{"formula": "Y2FePt9", "sg": "P4/mmm", "xc": "r2SCAN with spin–orbit coupling", "magneto-crystalline anisotropy energy density K_MCA [MJ/m³]": -2.54, "magnetocrystalline energy [meV per magnetic atom]": -3.1, "spin magnetisation [T]": 0.30}
{"formula": "Sc2IrO6", "sg": "P42/mnm", "xc": "r2SCAN with spin–orbit coupling", "magneto-crystalline anisotropy energy density K_MCA [MJ/m³]": -7.36, "magnetocrystalline energy [meV per magnetic atom]": -4.8}
{"formula": "Fe2SnI8", "sg": "C2/m", "xc": "r2SCAN with spin–orbit coupling", "magneto-crystalline anisotropy energy density K_MCA [MJ/m³]": 0.20, "magnetocrystalline energy [meV per magnetic atom]": 0.28}
{"formula": "Zr2MnZn6", "sg": "P-3m1", "xc": "r2SCAN with spin–orbit coupling", "magneto-crystalline anisotropy energy density K_MCA [MJ/m³]": -0.17, "magnetocrystalline energy [meV per magnetic atom]": -0.15}
{"formula": "BiMgIrO6", "sg": "P-31c", "xc": "r2SCAN with spin–orbit coupling", "magneto-crystalline anisotropy energy density K_MCA [MJ/m³]": 5.92, "magnetocrystalline energy [meV per magnetic atom]": 4.0}
{"formula": "Ni3Rh2Pt3", "sg": "Immm", "xc": "r2SCAN with spin–orbit coupling", "magneto-crystalline anisotropy energy density K_MCA [MJ/m³]": 2.14, "magnetic anisotropy field H_K [T]": 8.6, "magnetic hardness parameter κ": 2.62, "theoretical maximum energy product [kJ/m³]": 78, "spin magnetisation [T]": 0.62}
{"formula": "Fe3Pt2", "sg": "I4/mmm", "xc": "r2SCAN with spin–orbit coupling", "magneto-crystalline anisotropy energy density K_MCA [MJ/m³]": 4.84, "magnetocrystalline energy [meV per magnetic atom]": 0.69, "magnetic anisotropy field H_K [T]": 7.0, "magnetic hardness parameter κ": 1.42, "theoretical maximum energy product [kJ/m³]": 604, "spin magnetisation [T]": 1.74}
{"formula": "CrNiP", "sg": "P-62m", "expt.": "CrNiP (Pnma): net moment 0.272 μB/atom (with 9.7% by weight of a second CrNiP phase, at 4.2 K, from an Arrott plot of magnetisation, on a polycrystal)", "xc": "r2SCAN with spin–orbit coupling", "magneto-crystalline anisotropy energy density K_MCA [MJ/m³]": -0.25, "magnetocrystalline energy [meV per magnetic atom]": -0.055, "spin magnetisation [T]": 0.99}
{"formula": "NaMnBi", "sg": "P4/nmm", "xc": "r2SCAN with spin–orbit coupling", "magneto-crystalline anisotropy energy density K_MCA [MJ/m³]": 4.24, "magnetocrystalline energy [meV per magnetic atom]": 2.0}
{"formula": "ScZr2Co9", "sg": "R-3m", "xc": "r2SCAN with spin–orbit coupling", "magneto-crystalline anisotropy energy density K_MCA [MJ/m³]": 1.61, "magnetocrystalline energy [meV per magnetic atom]": 0.18, "magnetic anisotropy field H_K [T]": 4.8, "magnetic hardness parameter κ": 1.70, "theoretical maximum energy product [kJ/m³]": 138, "spin magnetisation [T]": 0.83}
{"formula": "SrIrO4", "sg": "Cmc21", "xc": "r2SCAN with spin–orbit coupling", "magneto-crystalline anisotropy energy density K_MCA [MJ/m³]": 21.5}
{"formula": "Hf2MoCo", "sg": "Fm-3m", "xc": "r2SCAN with spin–orbit coupling", "magneto-crystalline anisotropy energy density K_MCA [MJ/m³]": 2.30}
{"formula": "Sr7Mn4O12", "sg": "P21/c", "xc": "r2SCAN with spin–orbit coupling", "magneto-crystalline anisotropy energy density K_MCA [MJ/m³]": 0.21, "magnetocrystalline energy [meV per magnetic atom]": 0.11}
{"formula": "Rb2CaMnBr6", "sg": "R-3", "xc": "r2SCAN with spin–orbit coupling", "magneto-crystalline anisotropy energy density K_MCA [MJ/m³]": -0.0072, "magnetocrystalline energy [meV per magnetic atom]": -0.015}
{"formula": "Mn2NiRhN", "sg": "P4/mmm", "xc": "r2SCAN with spin–orbit coupling", "magneto-crystalline anisotropy energy density K_MCA [MJ/m³]": -1.65, "magnetocrystalline energy [meV per magnetic atom]": -0.30}
{"formula": "Ni4Ir2Pt3", "sg": "C2/m", "xc": "r2SCAN with spin–orbit coupling", "magneto-crystalline anisotropy energy density K_MCA [MJ/m³]": 10.3, "magnetocrystalline energy [meV per magnetic atom]": 1.3, "magnetic anisotropy field H_K [T]": 46, "magnetic hardness parameter κ": 6.35, "theoretical maximum energy product [kJ/m³]": 64, "spin magnetisation [T]": 0.57}